Simulation summary

RPBE run on perovskite VKF3 (remark: not the ground state) finished: V/N = 16 A^3/atom; vs expt.: volume = 14.10 Å³/atom (diffraction)
PBEsol run on AuBa3 in Immm finished: V/N = 50 A^3/atom
PBEsol run on ZrIrSi3 in I4mm finished: V/N = 16 A^3/atom
r2SCAN run on 2H-CdI2 finished: V/N = 38 A^3/atom; vs expt.: CdI2 (P3m1): volume = 35.47 Å³/atom (diffraction)
r²SCAN+rVV10 run on NiAs-type CrSe finished: V/N = 19 A^3/atom; vs expt.: volume = 17.69 Å³/atom (diffraction)
r²SCAN+rVV10 run on CdBa2Na6O6 in P-31m finished: V/N = 15 A^3/atom
r²SCAN+rVV10 run on RbF3 in Cmcm finished: V/N = 16 A^3/atom
r2SCAN run on BaPbBr2F2 in P4mm finished: V/N = 24 A^3/atom
r2SCAN run on AuRbTe in Pmma finished: V/N = 37 A^3/atom; vs expt.: volume = 36.20 Å³/atom (diffraction)
r²SCAN+rVV10 run on SbTeI in C2/m finished: V/N = 36 A^3/atom; vs expt.: volume = 34.63 Å³/atom (diffraction)
r²SCAN+rVV10 run on CuMnSeI in P4/nmm finished: V/N = 25 A^3/atom
LDA run on wurtzite ZnTe in P63mc, at 1.5 GPa finished: V/N = 26 A^3/atom; vs expt.: ZnTe (P63mc) at ambient pressure: volume = 27.59 Å³/atom (diffraction)
r²SCAN+rVV10 run on Ge5F12 in P21/c finished: V/N = 14 A^3/atom; vs expt.: volume = 15.12 Å³/atom (diffraction)
HSEsol run on RbInSe2 in C2/c finished: V/N = 33 A^3/atom; vs expt.: volume = 32.77 Å³/atom (diffraction)
RPBE run on rock-salt LaS in Fm-3m, +3% (001) biaxial strain finished: V/N = 28 A^3/atom; vs expt.: unstrained LaS (Fm-3m): volume = 24.24 Å³/atom (diffraction)
r²SCAN+U run on Cr7O12 in P-1 finished: V/N = 10 A^3/atom
r²SCAN+rVV10 run on NaPaXe2Cl6 in Fm-3m finished: V/N = 32 A^3/atom
r²SCAN+rVV10 run on NaAsS2 in P21/c finished: V/N = 23 A^3/atom; vs expt.: volume = 23.00 Å³/atom (diffraction)
r2SCAN run on TiK2OF4 in P4/mmm finished: V/N = 17 A^3/atom
r2SCAN run on Ni3Si in Pm-3m finished: V/N = 10 A^3/atom
PBEsol run on B1 ZrC finished: V/N = 13 A^3/atom; vs expt.: volume = 12.98 Å³/atom (298 K, diffraction)
r2SCAN run on C49 HfSi2 finished: V/N = 16 A^3/atom; vs expt.: volume = 16.23 Å³/atom (diffraction)
r²SCAN+rVV10 run on NaCsSe in P4/nmm finished: V/N = 33 A^3/atom; vs expt.: volume = 33.56 Å³/atom (diffraction)
r²SCAN+D3(BJ)-ATM run on AlCu2Ag in P-6m2 finished: V/N = 16 A^3/atom
r²SCAN+rVV10 run on CrH5N2 in Cmcm finished: V/N = 9 A^3/atom
r2SCAN run on ThBaO3 in R-3c finished: V/N = 18 A^3/atom; vs expt.: ThBaO3 (Pm-3m): volume = 17.98 Å³/atom (diffraction)
optB88-vdW run on wurtzite MgTe finished: V/N = 34 A^3/atom; vs expt.: volume = 33.00 Å³/atom (diffraction)
rev-vdW-DF2 run on InCuCs2Cl6 in R3m finished: V/N = 29 A^3/atom
rigid-ion Morse (force field) run on MgO in Fm-3m, -1.6% uniaxial strain along [001] finished: V/N = 9 A^3/atom; vs expt.: unstrained MgO (Fm-3m): volume = 9.31 Å³/atom (296 K, diffraction)
PBE run on CrMoF6 in Fm-3m finished: V/N = 16 A^3/atom
r²SCAN+rVV10 run on WReTe2 in Cm finished: V/N = 26 A^3/atom
r²SCAN+D4 run on BSeBr in Pnma finished: V/N = 26 A^3/atom